Calculated properties

trigonal Nb2Ru4Zn3 in P-3m1 | r2SCAN | energy above hull (E_hull): 27 meV/atom | atomisation energy per atom: 5.00 eV atom⁻¹ | Fermi-level density of states: 0.31 per eV per atom | unrenormalised electronic heat capacity coefficient: 6.57 mJ/(mol K²) | D_calc: 10.02 g/cm^3
tetragonal CoMnP2Zr in I-4m2 | r2SCAN | energy above hull (E_hull): 168 meV/atom | atomisation energy per atom: 4.92 eV atom⁻¹ | Fermi-level density of states: 0.48 per eV per atom | unrenormalised electronic heat capacity coefficient: 5.65 mJ/(mol K²) | D_calc: 6.94 g/cm^3
orthorhombic CMn5Si in Cmcm | r2SCAN | energy above hull (E_hull): 15 meV/atom | atomisation energy per atom: 4.24 eV atom⁻¹ | Fermi-level density of states: 0.56 per eV per atom | unrenormalised electronic heat capacity coefficient: 9.31 mJ/(mol K²) | D_calc: 6.69 g/cm^3; vs measured: CMn5Si (Cmc21): Sommerfeld coefficient 83.3 mJ/(mol K²) (from 5 to 21 K, from the heat capacity, on a polycrystal), density 6.67 g/cm³ (X-ray density, X-ray diffraction)
tetragonal Ce4O10Pa in I4/mmm | r2SCAN | energy above hull (E_hull): 15 meV/atom | atomisation energy per atom: 7.21 eV atom⁻¹ | Fermi-level density of states: 0.60 per eV per atom | unrenormalised electronic heat capacity coefficient: 21.3 mJ/(mol K²) | D_calc: 7.79 g/cm^3 | E_form (SOC): -3.839 eV atom⁻¹
tetragonal Ni9Si2Ti in P4/mmm | r2SCAN | energy above hull (E_hull): 6 meV/atom | atomisation energy per atom: 5.10 eV atom⁻¹ | Fermi-level density of states: 0.40 per eV per atom | unrenormalised electronic heat capacity coefficient: 11.4 mJ/(mol K²) | D_calc: 8.16 g/cm^3
theta-Ni2Si in P6_3/mmc | r2SCAN | energy above hull (E_hull): 50 meV/atom | atomisation energy per atom: 5.14 eV atom⁻¹ | Fermi-level density of states: 0.56 per eV per atom | unrenormalised electronic heat capacity coefficient: 3.96 mJ/(mol K²) | D_calc: 7.56 g/cm^3; vs measured: density 7.91 g/cm³ (θ, hexagonal, high-temperature)
orthorhombic Ga8Ir3Tm3 in Immm | r2SCAN (remark: 4f levels left out) | energy above hull (E_hull): 64 meV/atom | Fermi-level density of states: 0.42 per eV per atom | unrenormalised electronic heat capacity coefficient: 13.9 mJ/(mol K²) | D_calc: 11.1 g/cm^3 | E_form (SOC): -0.734 eV atom⁻¹
tetragonal AgAu2Ca2 in P4/mbm | r2SCAN | energy above hull (E_hull): 22 meV/atom | atomisation energy per atom: 3.44 eV atom⁻¹ | Fermi-level density of states: 0.32 per eV per atom | unrenormalised electronic heat capacity coefficient: 3.80 mJ/(mol K²) | D_calc: 8.18 g/cm^3 | E_form (SOC): -0.666 eV atom⁻¹
monoclinic As2Bi2Pd7Zn in C2/m | r2SCAN | energy above hull (E_hull): 86 meV/atom | atomisation energy per atom: 3.67 eV atom⁻¹ | Fermi-level density of states: 0.41 per eV per atom | unrenormalised electronic heat capacity coefficient: 11.6 mJ/(mol K²) | D_calc: 10.17 g/cm^3 | E_form (SOC): -0.288 eV atom⁻¹
orthorhombic CNb3Zn in Cmcm | r2SCAN | energy above hull (E_hull): 31 meV/atom | atomisation energy per atom: 6.08 eV atom⁻¹ | Fermi-level density of states: 0.59 per eV per atom | unrenormalised electronic heat capacity coefficient: 6.90 mJ/(mol K²) | D_calc: 7.98 g/cm^3
trigonal Mg2SnY3 in P-3m1 | r2SCAN | energy above hull (E_hull): 64 meV/atom | atomisation energy per atom: 3.56 eV atom⁻¹ | Fermi-level density of states: 0.56 per eV per atom | unrenormalised electronic heat capacity coefficient: 7.98 mJ/(mol K²) | D_calc: 4.49 g/cm^3 | E_form (SOC): -0.382 eV atom⁻¹
hexagonal Mo4RuZr9 in P6_3/mmc | r2SCAN | energy above hull (E_hull): 33 meV/atom | atomisation energy per atom: 5.84 eV atom⁻¹ | Fermi-level density of states: 0.78 per eV per atom | unrenormalised electronic heat capacity coefficient: 25.6 mJ/(mol K²) | D_calc: 7.58 g/cm^3
cubic CrCu3S4 in P-43m | r2SCAN | energy above hull (E_hull): 46 meV/atom | atomisation energy per atom: 3.87 eV atom⁻¹ | Fermi-level density of states: 0.29 per eV per atom | unrenormalised electronic heat capacity coefficient: 5.52 mJ/(mol K²) | D_calc: 3.95 g/cm^3
Ti2AuN in P63/mmc | r2SCAN | energy above hull (E_hull): 38 meV/atom | atomisation energy per atom: 5.62 eV atom⁻¹ | Fermi-level density of states: 0.37 per eV per atom | unrenormalised electronic heat capacity coefficient: 3.44 mJ/(mol K²) | D_calc: 9.55 g/cm^3 | E_form (SOC): -1.239 eV atom⁻¹
tetragonal CaPt2SiSn in P4/nmm | r2SCAN | energy above hull (E_hull): 0.0 meV/atom | atomisation energy per atom: 5.20 eV atom⁻¹ | Fermi-level density of states: 0.40 per eV per atom | unrenormalised electronic heat capacity coefficient: 4.75 mJ/(mol K²) | D_calc: 9.80 g/cm^3 | E_form (SOC): -0.903 eV atom⁻¹
MgNiGa2 in Cmcm | r2SCAN | energy above hull (E_hull): 0.0 meV/atom | atomisation energy per atom: 3.35 eV atom⁻¹ | Fermi-level density of states: 0.33 per eV per atom | unrenormalised electronic heat capacity coefficient: 3.12 mJ/(mol K²) | D_calc: 6.06 g/cm^3
Ca2Co2Ni15 in R-3m | r2SCAN | energy above hull (E_hull): 22 meV/atom | atomisation energy per atom: 4.42 eV atom⁻¹ | Fermi-level density of states: 0.91 per eV per atom | unrenormalised electronic heat capacity coefficient: 40.9 mJ/(mol K²) | D_calc: 7.61 g/cm^3
orthorhombic AgIn2 in Cmmm | r2SCAN | energy above hull (E_hull): 34 meV/atom | atomisation energy per atom: 2.59 eV atom⁻¹ | Fermi-level density of states: 0.35 per eV per atom | unrenormalised electronic heat capacity coefficient: 2.49 mJ/(mol K²) | D_calc: 8.31 g/cm^3
hexagonal CaPtZn in P6_3/mmc | r2SCAN | energy above hull (E_hull): 61 meV/atom | atomisation energy per atom: 3.88 eV atom⁻¹ | Fermi-level density of states: 0.36 per eV per atom | unrenormalised electronic heat capacity coefficient: 2.55 mJ/(mol K²) | D_calc: 8.02 g/cm^3 | E_form (SOC): -0.766 eV atom⁻¹
monoclinic CuTe4V2 in Pm | r2SCAN | energy above hull (E_hull): 40 meV/atom | atomisation energy per atom: 3.62 eV atom⁻¹ | Fermi-level density of states: 0.44 per eV per atom | unrenormalised electronic heat capacity coefficient: 7.21 mJ/(mol K²) | D_calc: 6.40 g/cm^3 | E_form (SOC): -0.424 eV atom⁻¹
monoclinic Cl8Cs3Ni2 in C2 | r2SCAN+U+rVV10 | energy above hull (E_hull): 131 meV/atom | Fermi-level density of states: 0.36 per eV per atom | unrenormalised electronic heat capacity coefficient: 10.9 mJ/(mol K²) | D_calc: 3.28 g/cm^3
tetragonal Cu3Te2 in P-42_1m | r2SCAN | energy above hull (E_hull): 12 meV/atom | atomisation energy per atom: 3.32 eV atom⁻¹ | Fermi-level density of states: 0.78 per eV per atom | unrenormalised electronic heat capacity coefficient: 9.20 mJ/(mol K²) | D_calc: 7.25 g/cm^3 | E_form (SOC): -0.068 eV atom⁻¹
orthorhombic PtZr in Pnma | r2SCAN | energy above hull (E_hull): 17 meV/atom | atomisation energy per atom: 6.88 eV atom⁻¹ | Fermi-level density of states: 0.65 per eV per atom | unrenormalised electronic heat capacity coefficient: 3.06 mJ/(mol K²) | D_calc: 12.43 g/cm^3 | E_form (SOC): -1.186 eV atom⁻¹; vs measured: PtZr (Cmcm): formation enthalpy -190 kJ/mol
rhombohedral Pd2Pt2Ru in R-3m | r2SCAN | energy above hull (E_hull): 52 meV/atom | atomisation energy per atom: 5.15 eV atom⁻¹ | Fermi-level density of states: 1.45 per eV per atom | unrenormalised electronic heat capacity coefficient: 17.10 mJ/(mol K²) | D_calc: 15.82 g/cm^3 | E_form (SOC): 0.013 eV atom⁻¹
orthorhombic Ba3Pd4Sr3 in Amm2 | r2SCAN | energy above hull (E_hull): 46 meV/atom | atomisation energy per atom: 3.27 eV atom⁻¹ | Fermi-level density of states: 0.29 per eV per atom | unrenormalised electronic heat capacity coefficient: 6.8 mJ/(mol K²) | D_calc: 5.64 g/cm^3
hexagonal IrMg3Pd2Sn3 in P-62m | r2SCAN | energy above hull (E_hull): 99 meV/atom | atomisation energy per atom: 3.78 eV atom⁻¹ | Fermi-level density of states: 0.31 per eV per atom | unrenormalised electronic heat capacity coefficient: 6.57 mJ/(mol K²) | D_calc: 8.35 g/cm^3 | E_form (SOC): -0.410 eV atom⁻¹
tetragonal GeMg2Pd5Si2 in P4/mbm | r2SCAN | energy above hull (E_hull): 98 meV/atom | atomisation energy per atom: 4.26 eV atom⁻¹ | Fermi-level density of states: 0.36 per eV per atom | unrenormalised electronic heat capacity coefficient: 8.4 mJ/(mol K²) | D_calc: 7.51 g/cm^3
tetragonal BaSbTl2 in P4mm | r2SCAN+rVV10 | energy above hull (E_hull): 0.0 meV/atom | atomisation energy per atom: 3.05 eV atom⁻¹ | Fermi-level density of states: 0.25 per eV per atom | unrenormalised electronic heat capacity coefficient: 2.40 mJ/(mol K²) | D_calc: 8.11 g/cm^3 | E_form (SOC): -0.621 eV atom⁻¹
GdTc4Ge2 in Cmmm | r2SCAN | energy above hull (E_hull): 0.0 meV/atom | atomisation energy per atom: 5.69 eV atom⁻¹ | Fermi-level density of states: 0.66 per eV per atom | unrenormalised electronic heat capacity coefficient: 10.85 mJ/(mol K²) | D_calc: 9.59 g/cm^3
rhombohedral Ca2LaNi3Pt6 in R-3m | r2SCAN | energy above hull (E_hull): 30 meV/atom | atomisation energy per atom: 5.46 eV atom⁻¹ | Fermi-level density of states: 0.57 per eV per atom | unrenormalised electronic heat capacity coefficient: 16.2 mJ/(mol K²) | D_calc: 12.54 g/cm^3 | E_form (SOC): -0.772 eV atom⁻¹
tetragonal Mn5V4Zn in P4/mmm | r2SCAN | energy above hull (E_hull): 10 meV/atom | atomisation energy per atom: 3.86 eV atom⁻¹ | Fermi-level density of states: 0.42 per eV per atom | unrenormalised electronic heat capacity coefficient: 9.9 mJ/(mol K²) | D_calc: 6.62 g/cm^3
LaCu3In2 in Cmmm | r2SCAN | energy above hull (E_hull): 28 meV/atom | atomisation energy per atom: 3.71 eV atom⁻¹ | Fermi-level density of states: 0.43 per eV per atom | unrenormalised electronic heat capacity coefficient: 6.00 mJ/(mol K²) | D_calc: 8.04 g/cm^3